Within DFT (r2SCAN), CaCo$_{2}$BP (I4mm) is found to have a Co NQCC (absolute value) of 20.4 MHz, a position of the highest-frequency peak in the cobalt NQR spectrum of 4.36 MHz, a principal EFG component V$_{zz}$ at the B site of 1.44 ×10²¹ V/m², an EFG asymmetry (B) of 0.00, a B NQCC (absolute value) of 1.41 MHz and a position of the highest-frequency peak in the boron NQR spectrum of 0.706 MHz. Within DFT (r2SCAN), ZrRuSi (Pnma) is found to have a mean Bader atomic volume of zirconium of 13.6 Å³, a mean Bader atomic volume of ruthenium of 19.6 Å³ and a mean Bader atomic volume of silicon of 15.2 Å³. KPbPtBr$_{6}$ (P1) was studied in r2SCAN+rVV10, where its electron effective mass along a direction 8° from the reciprocal axis c* equals 0.86 mₑ, its electron effective mass along a direction 3° from [1$\bar{1}$0] equals 1.1 mₑ and its electron effective mass along a direction 9° from [110] equals 2.6 mₑ. Within r2SCAN+rVV10, Mg$_{2}$ZnBi$_{2}$ (Ibam) is found to have a bare intraband plasma frequency ħω_p of 2.28 eV, a lowest bare plasma energy over all polarisations of 1.97 eV, an energy of the lowest plasmon mode of 12.74 eV, a solar absorptance of an opaque sample of 49 %, a light transmittance τ$_{v}$ of a 10 nm layer of 14 % and a bandwidth of hyperbolic dispersion of 0.00 eV. Within r2SCAN+rVV10, amorphous 75.1HfO$_{2}$–15.6Al$_{2}$O$_{3}$–9.2SiO$_{2}$ (mol%) (remark: a learned potential made the glass; this method failed its lab check; its conductivities tend to be low) is found to have a k$_{AF}$ (T = 600 K) of 0.996 W m⁻¹ K⁻¹. Ti$_{2}$CoCu (Fm$\bar{3}$m) was studied in DFT (r2SCAN), where its bare plasma frequency ω$_{pl}$ equals 3.89 eV, its v$_{F}$,rms equals 4.34 ×10⁵ m/s, its ρ·λ equals 15.0 ×10⁻¹⁶ Ω m² and its spin polarization of the current equals 83 %. Within DFT (r2SCAN), Ca2NiAl4Ge2 (I4/mmm) is found to have an optical reflectivity R at 450 nm of 55 %, an optical reflectivity R at 550 nm of 49 %, an optical reflectivity R at 633 nm of 49 % and an optical reflectivity R at 650 nm of 49 %. Within DFT (r2SCAN), CuPd$_{4}$Se$_{8}$ (R$\bar{3}$m) is found to have an ε$_{2}$^inter(3 eV) of 8.5 and an ε$_{2}$^inter(5 eV) of 4.8. Within DFT (PBEsol), Cd$_{3}$MgSe$_{2}$S$_{2}$ (R3m) (2 + 2 superlattice) is found to have a m$_{e}$* of 0.11 mₑ. bismuth oxyselenide (Bi$_{2}$O$_{2}$Se) (I4/mmm) was studied in hybrid DFT (HSE06), where its m$_{e}$* equals 0.19 mₑ. In the lab, it shows an electron mass of 0.37 m_e (along c). Within PBEsol ΔSCF, scaled to measurement, La$_{3}$AcO$_{4}$Cl$_{4}$ (Pmm2) is found to have an estimated lowest 4f→5d absorption energy of Ce³⁺ of 3.96 eV. SrMg$_{2}$Hf$_{2}$O$_{7}$ (I4/mmm) was studied in DFT (r2SCAN), where its avg. Bader charge (Sr) equals 1.65 e, its avg. Bader charge (Mg) equals 1.75 e, its avg. Bader charge (Hf) equals 2.68 e and its avg. Bader charge (O) equals -1.50 e. Within r2SCAN with spin–orbit coupling, V5Cr4Ru (P4/mmm) is found to have a spin part of the magnetisation of 0.18 T. CoSbTe (Pmn2$_{1}$) was studied in DFT (r2SCAN), where its shear modulus equals 72 GPa and its Young's modulus equals 174 GPa. Within BEEF-vdW, Pb$_{4}$CdTe$_{3}$Se$_{2}$ (C2/m) (remark: doubtful: the cell and its end members may not have kept one structure) is found to have an excess enthalpy over a mechanical mixture of I4/m Pb$_{4}$CdTe$_{5}$ and I4/m Pb$_{4}$CdSe$_{5}$ of 14.20 meV atom⁻¹. Within r2SCAN+rVV10, GdAt2Cl (C2/m) is found to have an enthalpy of formation of -1.73 eV/atom.